{"compound": "Sr4Bi2O", "space_group": "I4/mmm", "system": "O vacancy", "method": "r2SCAN+rVV10 with HSE06 band edges", "remark": "further charges may be stable; By its imaginary polar vibration the perfect crystal would distort at 0 K, and these numbers are for the undistorted form", "unpaired electron count at charge +1": 1, "unpaired electron count at charge 0": 0.00}
{"compound": "Sr2PdSn3", "space_group": "Cm, monoclinic", "method": "r2SCAN meta-GGA", "V/N [Å3/atom]": 27.7}
{"compound": "ScMgGa4", "space_group": "Immm, orthorhombic", "method": "r2SCAN meta-GGA", "N(EF) [per eV per atom]": 0.35}
{"compound": "C2H4N2S2", "space_group": "P21/c", "system": "at 1 GPa", "method": "DFT-LDA", "remark": "doubtful", "directionally averaged hole effective mass (harmonic mean) [m0]": 2.361}
{"compound": "Co1.5Rh0.5MnAl", "space_group": "Fm-3m, cubic", "system": "randomly substituted solid solution", "method": "r2SCAN meta-GGA", "average sphere-integrated spin moment magnitude per Co atom [μB]": 0.99, "average sphere-integrated spin moment magnitude per Rh atom [μB]": 0.13, "average sphere-integrated spin moment magnitude per Mn atom [μB]": 3.08, "average sphere-integrated spin moment magnitude per Al atom [μB]": 0.09}
{"compound": "HoTe (100) on top of TiN (100)", "method": "r2SCAN+rVV10", "interface separation energy [J/m^2]": 1.04, "shortest interatomic distance across the interface [angstrom]": 2.36, "Φ(HoTe) − Φ(TiN) [eV]": 0.619}
{"compound": "LT-TiPtGe", "method": "HSE06 hybrid DFT", "unit-cell edge length a [angstrom]": 5.931, "mass density [g/cc]": 10.04, "average nearest-neighbor distance [angstrom]": 2.568, "shortest Pt nearest-neighbour distance [angstrom]": 2.568, "longest Pt bond length in the first coordination shell [angstrom]": 2.568, "observed": "a = 5.935 Å (powder, diffraction)"}
{"compound": "AlRhZrO5", "space_group": "Cc, monoclinic", "method": "r2SCAN meta-GGA", "mass density [g/cc]": 6.06, "formation energy with respect to competing phases [meV per atom]": 55, "cohesive energy (E_coh) [eV per atom]": 6.29}
{"compound": "AlSe", "space_group": "P63/mmc, hexagonal", "method": "r2SCAN with spin–orbit coupling", "undoped conductivity σ along lattice vector a divided by scattering time τ at 900 K [×10¹⁸ per Ω m s]": 0.0012, "relaxation-time-normalized electrical conductivity of the undoped crystal parallel to the c axis at 900 K [×10¹⁸ per Ω m s]": 0.0025}
{"compound": "Co5Ge", "space_group": "Cmmm, orthorhombic", "method": "r2SCAN meta-GGA", "nearest-neighbour Co–Co distance [angstrom]": 2.43, "distance between the nearest cobalt and germanium atoms [angstrom]": 2.54}
{"compound": "Sc3Te2Se2", "space_group": "C2/m", "method": "HISS", "near-Fermi-level density of states (DOS, window half-width ≈ 0.2 eV) [states/eV per atom]": 0.264}
{"compound": "Ba3ZrFe2O9", "space_group": "P-3m1, trigonal", "system": "substitutional K on the Ba site (KBa) (site 2 of 2), 1 in 9", "method": "DFT (PBEsol)", "M_tot per cell [μB]": 20.98}
{"compound": "junction between GaSb and AlSb on a (001) InAs0.625Sb0.375 substrate", "method": "HSE06 with spin–orbit coupling", "conduction band offset Ec(AlSb) − Ec(GaSb) [eV]": 0.596, "valence band offset Ev(GaSb) − Ev(AlSb) [eV]": 0.521, "calculated band gap of GaSb [eV]": 0.268, "calculated band gap of AlSb [eV]": 1.39, "observed": "the interface of GaSb with AlSb: conduction band offset = 0.487 eV (AlSb's edge is the higher, 300 K), valence band offset = 0.4 eV (GaSb's edge is the higher, 300 K)"}
{"compound": "Rh2Co4AlGa5", "space_group": "I4/mmm", "method": "r2SCAN meta-GGA", "mass density [g/cc]": 9.230, "average nearest-neighbor distance [angstrom]": 2.490, "unit-cell edge length a [angstrom]": 4.111, "lattice parameter c [angstrom]": 17.40, "average Rh-site bond length (14 nearest neighbors) [angstrom]": 2.733}
{"compound": "Gd2CdS4", "space_group": "Fd-3m", "method": "r2SCAN+rVV10", "E_hull [meV per atom]": 42, "cohesive energy (E_coh) [eV per atom]": 5.07, "mass density [g/cc]": 5.12, "observed": "Gd2CdS4 (Th3P4 type, I-43d): density = 5.76 g/cm³"}
{"compound": "kesterite Cu2BeSnSe4", "system": "Sn antisite on the Cu site (SnCu), site 2c at 0 0.5 0.25", "method": "r2SCAN with HSE06 band edges", "remark": "further charges may be stable", "photoluminescence linewidth at 300 K for recombination of a conduction-band electron with the defect in charge state +2 [eV]": 0.32}
{"compound": "SiP2O7", "space_group": "P63/m, hexagonal", "method": "r2SCAN meta-GGA", "principal component of the electric field gradient at the silicon site [×10²¹ V/m²]": 0.173, "ηQ(Si)": 0.00, "principal component of the electric field gradient at the phosphorus site [×10²¹ V/m²]": 4.39, "ηQ(P)": 0.00}
{"compound": "Sr2ZrO4", "space_group": "Pbam, orthorhombic", "method": "r2SCAN meta-GGA", "second-order elastic constant C44 [GPa]": 74.7, "second-order elastic constant C55 [GPa]": 44.5, "second-order elastic constant C66 [GPa]": 68.7}
{"compound": "NbPd2Zn", "space_group": "P4/mmm, tetragonal", "method": "r2SCAN meta-GGA", "V/N [Å3/atom]": 15.0}
{"compound": "Dy5AuTl4 (110) surface", "space_group": "P4/mmm, tetragonal", "method": "DFT (PBEsol)", "E_vac − EF [eV]": 3.59}
{"compound": "HfTi2Se4", "space_group": "C2/m, monoclinic", "method": "r2SCAN meta-GGA", "principal component of the electric field gradient at the hafnium site [×10²¹ V/m²]": -19.4, "ηQ(Hf)": 0.56, "modulus of the hafnium nuclear quadrupole coupling e²Qq/h [MHz]": 1585, "position of the highest-frequency peak in the hafnium NQR spectrum [MHz]": 328, "principal component of the electric field gradient at the titanium site [×10²¹ V/m²]": -2.31, "ηQ(Ti)": 0.92}
{"compound": "Li3Pd2Sn", "space_group": "Fddd, orthorhombic", "method": "r2SCAN meta-GGA", "absorption cross section per unit volume of a small sphere in water from 400 to 700 nm [μm²/μm³]": 28, "absorption cross section per unit volume of a small sphere in water from 700 to 1350 nm [μm²/μm³]": 6.9}
{"compound": "CaRuCdH6", "space_group": "Cm, monoclinic", "method": "DFT (PBEsol)", "frequency of the lowest Γ-point optical mode (negative values denote imaginary frequencies) [cm-1]": 88.42, "⟨ε∞⟩": 6.120, "long-wavelength index of refraction (isotropic average)": 2.474}
{"compound": "BaMg2PtAg", "space_group": "I4mm, tetragonal", "method": "r2SCAN meta-GGA", "plasma frequency [eV]": 4.53, "rms electron group velocity at EF [×10⁵ m/s]": 6.58, "ρ0 × λ [×10⁻¹⁶ Ω m²]": 17.1, "minimum plasma frequency [eV]": 4.39, "maximum plasma energy ħω_p [eV]": 4.80, "ρλ product along the best axis [×10⁻¹⁶ Ω m²]": 16.5}
{"compound": "CaZnTeO5", "space_group": "C2/c", "method": "HSE06 hybrid DFT", "calculated band gap Eg [eV]": 3.82}
{"compound": "NaBaRh4P4", "space_group": "Cmmm, orthorhombic", "method": "r2SCAN meta-GGA", "average net Bader charge per Na atom [e]": 0.87, "average net Bader charge per Ba atom [e]": 1.33, "average net Bader charge per Rh atom [e]": -0.17, "average net Bader charge per P atom [e]": -0.38}
{"compound": "orthorhombic CuGeO3", "space_group": "Pmma, orthorhombic", "method": "r2SCAN+rVV10", "single-axis rms displacement u_rms (Cu, 298 K) [angstrom]": 0.094, "single-axis rms displacement u_rms (Ge, 298 K) [angstrom]": 0.078, "single-axis rms displacement u_rms (O, 298 K) [angstrom]": 0.102}
{"compound": "Zn4O3S", "space_group": "I-42m, tetragonal", "method": "r2SCAN meta-GGA", "remark": "without LO-TO splitting", "top zone-centre optical mode [cm-1]": 500}
{"compound": "BaMn2V2O8", "space_group": "I41/acd", "system": "at 300 K", "method": "r2SCAN+U", "κ_lat (a axis) [W/m-K]": 1.6, "κL,b [W/m-K]": 1.6, "κL,c [W/m-K]": 2.8}
{"compound": "RbSc2B2O2", "space_group": "P-6m2, hexagonal", "method": "r2SCAN meta-GGA", "formation enthalpy [eV per atom]": -1.96}
{"compound": "Zn4P2BrCl", "space_group": "I-42m", "method": "r2SCAN+rVV10", "calculated band gap Eg [eV]": 2.00}
{"compound": "FeIr4", "space_group": "R-3m, rhombohedral", "method": "HSE03", "net spin moment [Bohr magnetons per atom]": 0.72}